First-principles data

[rMS-RPBEl] MgGa2SeS2Te in P1 (remark: doubtful): hole mass (harmonic mean over directions) = 0.499 m_e
[DFT (r2SCAN)] Zn₂CdMgS₄ in R3m, No. 160, [112̄0] axis strained uniaxially by -2.4%: energy relative to the unstrained cell = 2.821 meV/atom, uniaxial stress, positive in tension = -1.748 GPa
[r2SCAN+U] BaNiF4 in Cmc21, (100) surface, ending in BaNiF4 over BaNiF4: outer atoms move out from slab middle (Ni) = -0.16 Å, outer atoms move out from slab middle (Ba) = -0.11 Å
[DFT (r2SCAN)] chalcopyrite ZnGeAs₂, evaluated at temperature T = 300 K: lattice thermal conductivity (a) = 19 W/(m K), lattice thermal conductivity (b) = 19 W/(m K), lattice thermal conductivity (c) = 20 W/(m K); vs measured: thermal conductivity 11 W/(m K) (300 K), thermal conductivity 0.11 W/(cm K) (300 K)
[r2SCAN+rVV10 with HSE06 band edges] BeCd₃Te₄ in I4̄2m, No. 121, Te vacancy (VTe), in the growth limit that most favours this defect: formation energy with Fermi level in mid gap = 1.64 eV
[DFT-PBEsol] Al₂GaN₃ in C2/m, No. 12, neutral Ga-on-Al antisite (GaAl) (site 2 of 2), 48-atom simulation cell (remark: doubtful: the cell isn't fully relaxed): calculated widest gap near the Fermi level = 2.558 eV, calculated gap between filled and empty levels = 2.558 eV; vs measured: Al2GaN3 (alloy, P63mc): band gap 4.87 eV (film, optical transmittance and reflectance)
[r2SCAN+rVV10] OsPr₃I₃ in P2₁/m, No. 11: elastic constant (C46) = 0.3 GPa
[AM05] RhAl in P42/mmc: density of states within about 0.2 eV of the Fermi level = 0.674 states/eV per atom
[r2SCAN+rVV10] C₅H₈N₂ in P2₁/c, No. 14: electron density of states mass = 9.3 m_e, effective density of conduction states at 300 K = 7.1e+20 per cm³, distance to the next conduction band = 0.00 eV, hole mass = 5.7 m_e, hole density of states mass = 7.3 m_e, effective density of valence states at 300 K = 4.9e+20 per cm³
[r2SCAN+rVV10] Sb₂S₅ in P2₁, No. 4: bulk modulus = 11 GPa
[DFT (r2SCAN)] TlLu(CO3)2 in C2/c: hole mass (at 2° from the normal to the bc plane) = 2.7 m_e, hole mass (along b) = 3.0 m_e, hole mass (at 2° from c) = 5.3 m_e
[DFT (r2SCAN)] Hf3Rh2Bi2 in I4/mmm: volume = 22.6 Å³ per atom
[r2SCAN+rVV10] cubic Fe₃Al(100) deposited on cubic BaZrO₃(100): shortest distance across = 1.97 Å, interface dipole = 0.76 eV
[DFT (r2SCAN)] Zr₃O₂(112̄3) surface in R3̄c, No. 167: surface energy = 1.66 J/m²
[DFT (r2SCAN)] AlMg₁₄Ca in Amm2, No. 38: plasma frequency = 4.80 eV, rms Fermi velocity = 6.80 ×10⁵ m/s, resistivity times mean free path = 15.5 ×10⁻¹⁶ Ω m², lowest plasma frequency = 4.24 eV, highest plasma frequency = 5.12 eV, resistivity times mean free path along best axis = 14.0 ×10⁻¹⁶ Ω m²
[r2SCAN+rVV10] K5BrCl4 in C2/m: energy above hull = 3 meV/atom, cohesive energy = 3.36 eV/atom, density = 2.22 g/cm³
[DFT (r2SCAN)] Ir₅V₄Mg in P4/mmm, No. 123: permittivity at 633 nm (ε1) = 2.8, permittivity at 633 nm (ε2) = 32
[DFT (r2SCAN)] ZnAu₂Zr in Pmmn, No. 59: elastic constant (C44) = 39.0 GPa, elastic constant (C55) = 9.9 GPa, elastic constant (C66) = 43.8 GPa
[r2SCAN+rVV10] trigonal MgI₂(011̄1) deposited on tetragonal NdOCl(001): work of separation = 0.319 J/m², shortest distance across = 2.59 Å, interface dipole = 0.155 eV
[PBE0] L12 Pd₃Fe in Pm3̄m, No. 221: spin moment of Fe = 3.85 μB, spin moment of Pd = 0.35 μB; vs measured: ordered moment 3.1 μB (Cu3Au type, for Fe, atomically ordered, neutron diffraction), ordered moment 0.51 μB (Cu3Au type, for Pd, ordered state)
[vdW-DF-C09] Rh3IrAl4 in P4/mmm, at 5 GPa: density of states within about 0.2 eV of the Fermi level = 0.290 states/eV per atom
[band alignment (HSE06, as a correction to r2SCAN+rVV10)] CuIn4SbF20 in P-1, (001) surface, against: GaN: barrier for electrons from GaN by HSE06 = -6.55 eV, barrier for holes from GaN by HSE06 = 6.06 eV, limiting barrier from GaN by HSE06 = -6.55 eV
[DFT (r2SCAN)] Ga₃CuLa in I4̄m2, No. 119: permittivity at 633 nm (ε1) = 4.3, permittivity at 633 nm (ε2) = 22
[r2SCAN+rVV10] PdBaCl₄ in Pbcn, No. 60: formation energy = -1.85 eV per atom